{"compound": "orthorhombic NiCu2Sn", "space_group": "Amm2, orthorhombic", "method": "PET-OMat-S (machine-learned potential)", "volume [Å³/atom]": 14, "expt.": "NiCu2Sn (Fm-3m): volume = 13.26 Å³/atom (diffraction)"}
{"compound": "orthorhombic ZrNb2MoS8", "space_group": "Imm2, orthorhombic", "method": "r2SCAN+D3(BJ)", "volume [Å³/atom]": 20}